Computed values

hexagonal KLiBeF4 (P6_3) by r2SCAN => static dielectric constant 4.9
rhombohedral InGaZnO4 (IGZO) (R3m), uniaxially strained by -3% along [11-20] by r2SCAN => static dielectric constant 10.5
monoclinic KHC3O2 (P2_1/c) by r2SCAN => static dielectric constant 5.0
monoclinic Zn3SeS2 (Cc) by PBEsol => static dielectric constant 9.5
half-Heusler ScAuSn by r2SCAN => static dielectric constant 19.9
monoclinic TlHfS2Cl (P2_1/m), uniaxially strained by -3% along [010] by PBEsol (remark: doubtful) => static dielectric constant 24.8
CaMnF5 (C2/c) by r2SCAN+U and HSE06 => static dielectric constant 5.8
alpha-quartz germania (P3_121), biaxially strained by +3% in the (0001) plane, cell otherwise fixed by r2SCAN+D3(BJ) => static dielectric constant 5.8; vs experiment: unstrained GeO2 (P42/mnm): static permittivity = 14.5 (single crystal, in the basal plane, infrared reflectance)
GaAl3O6 (P-1) by r2SCAN => static dielectric constant 8.9
tetragonal Mn3Ta2O8 (I4_1/a) by r2SCAN+U and HSE06 => static dielectric constant 65.5
rhombohedral Sn2P2S6 (tin thiohypodiphosphate) (R-3) by r2SCAN and r2SCAN+rVV10 => static dielectric constant 32.8; vs experiment: Sn2P2S6 (ferroelectric, Pc): static permittivity = 230 (single crystal, along x-axis, 298 K, eps11, at 1 kHz, nominally pure yellow crystal)
rhombohedral Ba3Cr2O8 (barium chromate(V)) (R-3m) by r2SCAN+U, with HSE06's ε∞ => static dielectric constant 21.2
monoclinic GaAlBAs3 (Cm) by PBEsol (remark: doubtful) => static dielectric constant 13.3
In4SnO8 (C2/m), -1.6% uniaxial strain along [001] by r2SCAN => static dielectric constant 10.2
ZnCr2O7 (P21) by r2SCAN => static dielectric constant 6.6
monoclinic MgFeSi2O6 (C2/c) by r2SCAN+U and HSE06 => static dielectric constant 7.0